Computed values

formula  symmetry  system  lab value  theory  remark  result
MgHg4S5  I-4m2  -  -  r2SCAN+rVV10  -  energy above hull 50 meV/atom; cohesive energy 2.50 eV/atom; density 6.57 g/cm³; formation energy with spin-orbit coupling -0.493 eV/atom
Sc2Cd2O  Fd-3m  -  -  r2SCAN+rVV10  -  density 5.56 g/cm³; energy above competing phases 75 meV/atom; cohesive energy 4.22 eV/atom; states at Fermi level 0.48 per eV per atom
Sr₂MgO₂I₂  C2/m  -  -  DFT-HSE06  -  volume 25 Å³ per atom
Pt(111) on Ga2O3(100) (β-gallia structure)  -  -  -  r2SCAN+rVV10  this method failed a lab check: a work of adhesion's change between two substrates  work of separation 0.830 J/m²; work of adhesion (at most twice the metal's surface energy) 0.834 J/m²; contact angle 127 degrees
9R-barium ruthenium trioxide  R-3m  ε_[1-100] = +1.5%, uniaxial  unstrained BaRuO3 (R-3m): volume 13.78 Å³/atom (diffraction)  DFT-PBEsol  -  volume 14 Å³ per atom
Zr₃AuO  Cmcm  -  -  DFT-r2SCAN  -  field gradient Vzz (O) -0.74 ×10²¹ V/m²; quadrupole coupling size (O) 0.456 MHz; highest NQR line (O) 0.136 MHz
LaPt₄Au  F-43m  -  -  DFT-r2SCAN  -  shear modulus 65.7 GPa; Young's modulus 175 GPa; Poisson ratio 0.33; density 16.7 g/cm³; hydrostatic bulk modulus 176 GPa; universal anisotropy index 0.18
Na₂S₅(110) [Pnma] deposited on CuInS₂(110) [I-42d]  -  -  -  r2SCAN+rVV10  -  work of separation 0.441 J/m²; shortest distance across 2.27 Å; interface dipole -1.38 eV